TlSrTeBr in R3m
functional: r2SCAN+rVV10
principal EFG component V_zz at the Te site: 2.79 ×10²¹ V/m²
η of the EFG at Te: 0.00
principal EFG component V_zz at the Br site: -2.39 ×10²¹ V/m²
η of the EFG at Br: 0.00
Br quadrupolar coupling constant C_Q (absolute value): 17.8 MHz
max. NQR freq. (Br): 8.92 MHz

TiF in R-3m
functional: r2SCAN+U+rVV10
shortest interlayer contact distance d_min: 2.86 Å

CuAuGa2S4 in I-4, hole carriers
functional: HSE06+SOC
maximum power factor divided by relaxation time at room temperature with a Seebeck coefficient magnitude of at least 100 μV/K: 13 ×10¹⁰ W/(m K² s)

Hf3S3Se2Te in R3
functional: r2SCAN+D3(BJ)
electron effective mass m*: 0.56 mₑ

diamond cubic Si in Fd-3m, Pt on Si's site next to interstitial Li
functional: hybrid DFT (HSE06)
remark: another spin is within 0.1 eV
spin magnetic moment in the +1 charge state: 0 μB
spin magnetic moment in the 0 charge state: 1 μB
spin magnetic moment in the -1 charge state: 2 μB

Ag3Bi3TiS8 in R-3m
functional: HSE06+SOC
thermoelectric power of the undoped crystal at 600 K: 552 uV/K
thermoelectric power of the undoped crystal at 900 K: 423 uV/K

V7Ge in I4/mmm
functional: DFT (r2SCAN)
E_f: -0.15 eV atom⁻¹

K2PaUSe4 in P2/m
functional: r2SCAN+rVV10
average QTAIM charge of K: 0.79 e
average QTAIM charge of Pa: 1.91 e
average QTAIM charge of U: 1.76 e
average QTAIM charge of Se: -1.31 e

CaNiAu in Imma
functional: DFT (r2SCAN)
nickel 3d occupation number per atom: 9.0
band center ε_3d − E_F of occupied Ni states: -1.33 eV
gold 5d occupation number per atom: 9.7
band center ε_5d − E_F of occupied Au states: -5.17 eV

MgRh2AgB in P4/mmm
functional: SevenNet-l3i5 (machine-learned potential)
B_0: 143 GPa

CaCu2AlSi in Imm2
functional: DFT (r2SCAN)
unscreened plasma energy of the conduction electrons: 5.57 eV
lowest of the three principal unscreened plasma energies: 4.75 eV
lowest plasmon energy: 14.47 eV
solar absorptance of an opaque sample: 43 %
T_lum (film thickness 10 nm): 31 %
width of the hyperbolic frequency range: 0.00 eV

Mg2ZnO3 in P-6m2, +2% biaxial strain in the (0001) plane
functional: PET-OMAD-S (machine-learned potential)
strain-induced change in total energy: 6.205 meV/atom
mean in-plane stress σ_∥ (positive = tensile): 4.261 GPa

SrThBr6 in R-3, +2% biaxial strain in the (0001) plane
functional: HSE06+BSE
remark: doubtful
binding energy E_bind of the lowest momentum-direct exciton: 1.652 eV
lowest bright exciton energy: 3.978 eV
refractive index at 589 nm including excitonic effects: 1.953

CaScAu4Al2 in R-3m
functional: DFT (r2SCAN)
average QTAIM charge of Ca: 1.43 e
average QTAIM charge of Sc: 1.66 e
average QTAIM charge of Au: -1.54 e
average QTAIM charge of Al: 1.54 e

FeNi15Cu4 in P4/mmm
functional: DFT (r2SCAN)
plasma frequency: 5.41 eV
Fermi velocity v_F (rms): 4.10 ×10⁵ m/s
resistivity–mean free path product (ρλ): 9.34 ×10⁻¹⁶ Ω m²
smallest principal plasma frequency: 5.38 eV
maximum plasma energy ħω_p: 5.42 eV
resistivity scaling figure of merit ρλ for the best axis: 8.96 ×10⁻¹⁶ Ω m²

Cs2UAs2S6 in C2/m
functional: r2SCAN+rVV10 shifted to the HSE06 gap
static index of refraction (electronic only): 2.37
ε_∞: 5.60
589 nm refractive index: 2.94
long-wavelength birefringence: 0.256
double refraction for 589 nm light: 0.810
direct absorption edge (α = 1 μm⁻¹): 2.06 eV

LiBiTe2O8 in C2/c, temperature: 300
functional: Boltzmann equation in the hybrid HSE06
mean phonon thermal conductivity at room temperature from Boltzmann transport with the HSE06 hybrid functional: 2.50 W m-1 K-1
smallest principal value of the lattice thermal conductivity tensor at room temperature (HSE06): 0.83 W m-1 K-1
κ_lat anisotropy (most conductive over least conductive direction) at room temperature in HSE06: 4.7
average frequency-normalised phonon broadening at room temperature at the HSE06 level: 4.9 %
proportion of lattice thermal conductivity due to interband phonon tunnelling at room temperature (Boltzmann transport, HSE06): 19.02 %

amorphous Zr-doped Ta2O5 (8 cation % Zr)
functional: r2SCAN+rVV10
remark: a learned potential made the glass; this method failed its lab check; its conductivities tend to be low
AF thermal conductivity at room temperature: 0.694 W m-1 K-1
thermal diffusivity (300 K): 0.311 mm²/s

Al5As3Se3 in Pmm2
functional: DFT (r2SCAN)
largest thickness-shear coupling k²: 1.1 %
maximum effective transverse piezoelectric coefficient e_31,f: 0.16 C m⁻²
maximum energy harvesting figure of merit: 0.33 GPa

Ca3Rh2H12 in P-3m1
functional: DFT (r2SCAN)
hole effective mass in the ab plane: 1.2 mₑ
hole eff. mass (c direction): 0.84 mₑ

Hf3PtN in Cmcm
functional: DFT (r2SCAN)
mean atoms-in-molecules (AIM) basin volume for Hf: 14.3 Å^3
mean atoms-in-molecules (AIM) basin volume for Pt: 27.2 Å^3
mean atoms-in-molecules (AIM) basin volume for N: 12.3 Å^3

CoGa2Al6 in Immm
functional: DFT (r2SCAN)
Ga quadrupolar coupling constant C_Q (absolute value): 0.619 MHz
max. NQR freq. (Ga): 0.319 MHz

Mn2Fe3Si in P4mm
functional: DFT (r2SCAN)
remark: the magnetic order is undecided
net spin moment: 1.13 μB/atom

alpha-TeO2 in P41212, substitutional antimony on the tellurium site
functional: r2SCAN with HSE06 band edges
trap level E_t − E_v (0/-1): 1.24 eV
trap depth E_c − E_t (0/-1): 2.91 eV

TlSe-type InGaTe2, +2% biaxial strain in the (110) plane
functional: hybrid DFT (HSE06)
calculated E_g: 0.33 eV

interface between Er and β-Ga2O3 (010)
functional: DFT (r2SCAN)
γ_int: -6.05 J/m2

La2TiPt4Sn3 in P-4m2
functional: DFT (r2SCAN)
DOS(E_F): 0.60 per eV per atom

WV3C4 in Amm2
functional: DFT (PBEsol)
lowest zone-center optical phonon frequency (negative if imaginary): 101.2 cm^-1

interface between HfN and β-Ga2O3 (100)
functional: r2SCAN with HSE06 band edges
remark: this method failed its lab check
Schottky barrier Φ_n: 0.03 eV
Schottky barrier Φ_p: 4.16 eV

CsMnPO3F3 in C2221
functional: r2SCAN+U
average volume per atom: 15.9 Å³ per atom
observed: volume 15.84 Å³/atom (293 K, diffraction)

Zn2In2Ga15 in R-3m
functional: DFT (r2SCAN)
ratio of absorption cross-section to particle volume for a small sphere suspended in water at wavelengths of 400 to 700 nm: 4.8 μm²/μm³
ratio of absorption cross-section to particle volume for a small sphere suspended in water at wavelengths of 700 to 1350 nm: 1.3 μm²/μm³

MgSb3 in Cmcm
functional: r2SCAN+rVV10
calculated energy gap including spin-orbit interaction: 0.00 eV